| compound | space group | theory | remark | result | lab value |
|---|---|---|---|---|---|
| KEuF4 | Pnma | r2SCAN | - | E_above_hull 0.0 meV per atom; crystal binding energy relative to isolated atoms 4.79 eV atom⁻¹; ρ 5.10 g cm⁻³ | - |
| Ruddlesden–Popper Sr3Ti2O7 | I4/mmm | r2SCAN | - | static εr 133.0 | static permittivity 57.9 (Ruddlesden-Popper n=2, ceramic, 300 K, dielectric measurement) |
| SrMgIrGe2 | I-4m2 | r2SCAN | - | magnitude of e²qQ/h at the Mg site 2.54 MHz; highest Mg NQR frequency 0.763 MHz; Ge-site Vzz 7.38 ×10²¹ V/m²; quadrupole asymmetry parameter for germanium 0.56; magnitude of e²qQ/h at the Ge site 35.0 MHz; highest Ge NQR frequency 5.68 MHz | - |
| Ti2Si2TeSe | P4mm | r2SCAN | doubtful: it relaxed to a cell whose proportions differ from the given one's by over 8% | heat of formation -0.80 eV atom⁻¹ | - |